DFT results

According to r2SCAN meta-GGA, rhombohedral La2RuAlO6 (space group R-3, rhombohedral) has an average volume per atom of 11.7 Å^3/atom.

According to r2SCAN meta-GGA, calciborite (CaB2O4) has an average volume per atom of 10.3 Å^3/atom. When CaB2O4 (Pccn) is measured, the volume is 10.35 Å³/atom (diffraction).

According to r2SCAN meta-GGA, monoclinic CrGeF4 (space group C2/c, monoclinic) (P = 3 GPa) has an average volume per atom of 13.3 Å^3/atom.

At the r²SCAN+rVV10 level, triclinic GaTeSe2 (space group P1, triclinic) shows an average volume per atom of 29.9 Å^3/atom.

At the OFR2 level, NiAs-type AlP (space group P63/mmc) (at 4 GPa) shows an average volume per atom of 15.4 Å^3/atom.

According to r2SCAN meta-GGA, cubic AlN (space group F-43m, cubic) (P = 4 GPa) has an average volume per atom of 10.2 Å^3/atom. Experimentally, AlN (P63mc) at ambient pressure has a volume of 10.43 Å³/atom (diffraction).

According to PET-OMAD-S (machine-learned potential), monoclinic AuSbTe (space group C2/m, monoclinic) has an average volume per atom of 27.6 Å^3/atom.

At the r2SCAN meta-GGA level, KAg3F6 (space group Cmmm) shows an average volume per atom of 16.6 Å^3/atom.

At the r²SCAN+rVV10 level, KNaS (space group Pnma) shows an average volume per atom of 24.5 Å^3/atom.

According to r²SCANh, triclinic Ti7Nb(CO3)16 (space group P-1, triclinic) has an average volume per atom of 11.7 Å^3/atom.

According to r2SCAN meta-GGA, monoclinic Ag2ZnIn2Se4S (space group Cm, monoclinic) has an average volume per atom of 26.2 Å^3/atom.

At the rVV10 level, rhombohedral Ir4Se3SF4 (space group R3m, rhombohedral) shows an average volume per atom of 17.5 Å^3/atom.